C4H4O2 (P-1, no. 2), at 1 GPa
functional: r²SCAN+D3(BJ)
calculated direct band gap: 4.205 eV

Cd2SnSiP4 (I-4, no. 82)
functional: r2SCAN
peak electromechanical coupling k² of the shear thickness mode: 0.5 %
maximum clamped-film piezoelectric constant e31,f: 0.17 C/m2
highest figure of merit for piezoelectric energy harvesting: 0.2 GPa

CsCuPoTe2Se (P212121, no. 19)
functional: r²SCAN+rVV10
bulk modulus B: 20 GPa

TiTaTe4 (P-3m1, no. 164)
functional: r²SCAN+rVV10
magnitude of CQ(Ta): 1555 MHz
position of the highest-frequency peak in the tantalum NQR spectrum: 333 MHz

In6Al7 (R-3m, no. 166), mercury substituting for indium (16-fold site), 1 in 24
functional: HSE06
remark: doubtful
substitution energy: 0.17 eV

GeO2(010) surface (Pna21, no. 33), O termination above Ge, O and O, from the bulk band edges
functional: HSE06
surface EA: 5.05 eV

Sr2Rh3CuGa4 (P-4m2, no. 115)
functional: r2SCAN
number of 4p electrons per gallium atom in filled states: 2.2
centroid of the occupied Ga 4p PDOS (EF = 0): -2.81 eV

Ir2S3 (Pbcn, no. 60)
functional: r2SCAN
modulus of rigidity (G): 107 GPa
Young's modulus: 270 GPa
Poisson ratio: 0.26
theoretical density: 10.1 g/cm3
K: 191 GPa
elastic anisotropy index Aᵁ: 0.19
lab value: density 10.2 g/cm³

BP (P63mc, no. 186)
functional: HSE06
calculated direct band gap: 3.83 eV
theoretical density: 3.00 g/cm3
decomposition energy ΔEd (compound minus competing phases): -301 meV per atom
lab value: BP (F-43m): smallest direct gap 4.25 eV (film, photo- and electroreflectance); BP (cubic, F-43m): density 2.9 g/cm³ (298 K)

Ba3LuCrS6 (R-3c, no. 167)
functional: r²SCAN+rVV10 shifted to the HSE06 gap
no(589 nm): 2.49
index of refraction along c at a wavelength of 589 nm: 2.67

Bi3AsS3 (P21/m)
functional: HSE06 + spin-orbit coupling
number density of carriers of each sign without doping at 300 K: 1.2e+18 cm⁻³
number density of carriers of each sign without doping at 600 K: 7.9e+18 cm⁻³
number density of carriers of each sign without doping at 900 K: 2.4e+19 cm⁻³

Co2Pd2Ni5 (C2/m), (100) surface, 15.4 Å film
functional: r2SCAN
surface energy σ: 2.59 J m-2

Rb3AsO4 (Pnma)
functional: r2SCAN
first-neighbor distance r(As–O): 1.70 Å
first-neighbor distance r(Rb–O): 2.70 Å

SrCr2SnO6 (R3)
functional: r²SCAN+U
energy above the ground-state hull: 97 meV per atom
theoretical density: 5.87 g/cm3
energy of formation including the spin-orbit interaction: -2.373 eV/atom

AuAlBr5 (C2/c, no. 15)
functional: r²SCAN+rVV10
calculated VBM–CBM gap: 0.00 eV

ZnScGaO4 (R3m, no. 160)
functional: r2SCAN
phonon frequency ω of the mode with the highest Raman intensity: 407 cm⁻¹
area percentage of the strongest Raman peak: 62
Raman efficiency dS/dΩ of the most intense line: 66 ×10⁻⁹ per cm per sr
Raman scattering efficiency dS/dΩ summed over all modes: 110 ×10⁻⁹ per cm per sr
average electronic dielectric constant: 4.04

RbGa3Cl8 (C2/m, no. 12)
functional: r²SCAN+rVV10 shifted to the HSE06 gap
refractive index nb at 589 nm: 1.73
refractive index for 589 nm light polarised at an angle of 28° to the a-axis: 1.73
n (λ = 589 nm, E at 32° to c): 1.77

BaPd3Si (Imma)
functional: r2SCAN
unscreened Drude ħω_p: 3.43 eV
lowest of the three principal unscreened plasma energies: 3.20 eV
first (lowest) plasmon energy: 11.00 eV
solar absorptivity of the opaque material: 49 %
daylight transmittance of a 10 nm film: 25 %
width of the hyperbolic region: 0.00 eV

amorphous Ca70Zr20Mg5P5
functional: r2SCAN
remark: a learned potential made the glass; the alloy has partly unmixed
mass per unit volume: 2.24 g/cm3

K2Cr2TiTe6 (C2/m, no. 12)
functional: r²SCAN+rVV10
principal component of the electric field gradient at the potassium site: -1.56 ×10²¹ V/m²
EFG asymmetry parameter η at the K site: 0.10
magnitude of CQ(K): 2.27 MHz
position of the highest-frequency peak in the potassium NQR spectrum: 1.14 MHz
principal component of the electric field gradient at the chromium site: -0.27 ×10²¹ V/m²
EFG asymmetry parameter η at the Cr site: 0.57

InAlPAs (Pmm2, no. 25)
functional: PBEsol
ΔHf: -0.34 eV/atom

ScZr9Al2 (P4/mmm, no. 123)
functional: r2SCAN
magnitude of CQ(Al): 0.740 MHz
position of the highest-frequency peak in the aluminum NQR spectrum: 0.222 MHz

Zr2NiPdCu2Al2 (P-4m2, no. 115)
functional: r2SCAN
ρλ along the worst axis: 19.1 ×10⁻¹⁶ Ω m²

AlCrF6 (Fm-3m, no. 225)
functional: r²SCAN+U
first-neighbor distance r(Al–F): 1.80 Å
first-neighbor distance r(Cr–F): 1.90 Å

HfRh4Zn2Si (P4/mmm, no. 123)
functional: PBEsol+DMFT
highest long-lived on-site d-electron moment in the paramagnetic (PM) phase: 0.030 Bohr magnetons
largest equal-time local magnetic moment of any d shell: 1.137 Bohr magnetons
quasiparticle mass renormalization: 1.061

ZnCr2F12 (P-1, no. 2)
functional: r²SCAN+U+rVV10
number of 3d electrons per zinc atom in filled states: 9.9
zinc 3d band centre (filled states only, valence band top at zero): -3.23 eV
number of 3d electrons per chromium atom in filled states: 3.6
chromium 3d band centre (filled states only, valence band top at zero): -4.51 eV
number of 2p electrons per fluorine atom in filled states: 5.4
fluorine 2p band centre (filled states only, valence band top at zero): -3.14 eV

Mo2CoB2, film, in (100) orientation,, about 11 Å thick, with Ni for the outermost Co
functional: r2SCAN
calculated VBM–CBM gap: 0.00 eV

Cr2O5 (Pmmn, no. 59)
functional: r²SCAN+U+rVV10
1D u_rms(Cr) at 0 K: 0.040 Å
1D u_rms(O) at 0 K: 0.063 Å

KCuGaBO4 (I-4, no. 82)
functional: PBEsol
atomic volume: 10.6 Å3/atom

TiNb6Mo5 (Cmmm, no. 65)
functional: r2SCAN
number of 3d electrons per titanium atom in filled states: 2.8
centroid of the occupied Ti 3d PDOS (EF = 0): -1.30 eV
number of 4d electrons per niobium atom in filled states: 4.2
centroid of the occupied Nb 4d PDOS (EF = 0): -1.98 eV
number of 4d electrons per molybdenum atom in filled states: 5.3
centroid of the occupied Mo 4d PDOS (EF = 0): -1.94 eV

SrMg3Sn2 (C2/m, no. 12)
functional: r2SCAN
ρλ along the worst axis: 186 ×10⁻¹⁶ Ω m²

Mg3ZnS4 (P4/mmm, no. 123)
functional: HSE06@PBE
calculated direct band gap: 2.627 eV